Calculated properties

We ran r2SCAN on hexagonal Hf2CSe in P63/mmc (+1.6% isotropic strain within the (0001) plane) and found that its cell length a is 3.485 angstrom, its c is 12.27 angstrom, its mass density is 11.53 g cm⁻³, its average nearest-neighbor distance is 2.434 angstrom, its shortest Se nearest-neighbour distance is 2.777 angstrom and its longest center-to-vertex distance in the Se coordination polyhedron is 2.777 angstrom. In the lab, unstrained Hf2CSe (P63/mmc) shows a = 3.42 Å (powder, 303 K, X-ray diffraction).

When tetragonal CoSn2 (cobalt distannide) in I4/mcm (+1.5% strain applied along the [110] axis) is calculated with r2SCAN, the cell length a is 6.350 angstrom, the c is 5.406 angstrom, the mass density is 9.032 g cm⁻³, the average nearest-neighbor distance is 2.718 angstrom, the shortest Co nearest-neighbour distance is 2.703 angstrom and the longest center-to-vertex distance in the Co coordination polyhedron is 2.739 angstrom. In experiments on unstrained CoSn2 (C16, I4/mcm), a = 6.363, c = 5.456 Å.